Calculated properties

crystal & symmetry & system & functional & remark & result & measured \\
\hline
KGdTe$_2$ & R-3m & neutral Gd vacancy (V$_{\mathrm{Gd}}$), 28-site supercell & DD-r²SCANH & doubtful: the k-points may have missed a band edge, or a crossing of bands & theoretical max. energy gap near E$_F$ 2.037 eV & - \\
Pb$_2$CdSe$_3$ & P-3m1 & - & mTASK & - & theoretical max. energy gap near E$_F$ 1.335 eV; theoretical E$_{LUMO}$ − E$_{HOMO}$ 1.335 eV & - \\
GeAs$_2$Te$_4$ & R-3m & Na incorporated on the Ge sublattice (Na$_{\mathrm{Ge}}$), 1 in every 4 substituted & rVV10 & - & theoretical max. energy gap near E$_F$ 0.444 eV; theoretical E$_{LUMO}$ − E$_{HOMO}$ 0.000 eV & - \\
delafossite ScCuO$_2$ & R-3m & Ta incorporated on the Cu sublattice (Ta$_{\mathrm{Cu}}$), 1 in every 7 substituted & r²SCAN+rVV10 & - & theoretical max. energy gap near E$_F$ 0.597 eV; theoretical E$_{LUMO}$ − E$_{HOMO}$ 0.597 eV & undoped ScCuO2 (3-layer polytype, R-3m): optical gap = 3.88 eV (powder, UV-vis absorption spectra) \\
Ba$_3$Y$_2$MoO$_9$ & P-3m1 & neutral O vacancy (V$_{\mathrm{O}}$) (6-fold site), 30-site supercell & PBEsol & - & theoretical max. energy gap near E$_F$ 1.640 eV; theoretical E$_{LUMO}$ − E$_{HOMO}$ 0.000 eV & - \\
Zn2STe & Cm & neutral Zn vacancy (site 5 of 6), 36-atom cell & r²SCAN0 & - & theoretical max. energy gap near E$_F$ 1.523 eV; theoretical E$_{LUMO}$ − E$_{HOMO}$ 0.000 eV; cell spin magnetic moment 0.000 μ_B; max. atomic spin moment m$_s$ 0.056 μ_B & undoped ZnS0.5Te0.5 (alloy): band gap = 2.36 eV \\
BaVS$_2$O$_8$ & R-3 & - & r²SCAN & - & theoretical max. energy gap near E$_F$ 2.997 eV; theoretical E$_{LUMO}$ − E$_{HOMO}$ 2.997 eV & - \\
Cd$_4$ZnS$_4$Te & Imm2 & - & HISS & - & theoretical max. energy gap near E$_F$ 1.606 eV; theoretical E$_{LUMO}$ − E$_{HOMO}$ 1.606 eV & - \\
InGa$_6$As$_7$ & I-4m2 & - & HSE06 & - & theoretical max. energy gap near E$_F$ 1.089 eV; theoretical E$_{LUMO}$ − E$_{HOMO}$ 1.089 eV & - \\
tribarium tungstate (Ba$_3$WO$_6$) & C2/m & - & HSE06 & - & theoretical max. energy gap near E$_F$ 4.063 eV; theoretical E$_{LUMO}$ − E$_{HOMO}$ 4.063 eV & - \\
MgNiO$_3$ & R-3 & - & LDA & - & theoretical max. energy gap near E$_F$ 1.063 eV; theoretical E$_{LUMO}$ − E$_{HOMO}$ 1.063 eV & - \\
GaAl$_5$P$_3$As$_3$ & Pm & neutral H at an interstitial site (H$_{\mathrm{i}}$), 24-site supercell & vdW-DF-C09 & - & theoretical max. energy gap near E$_F$ 0.890 eV; theoretical E$_{LUMO}$ − E$_{HOMO}$ 0.000 eV & - \\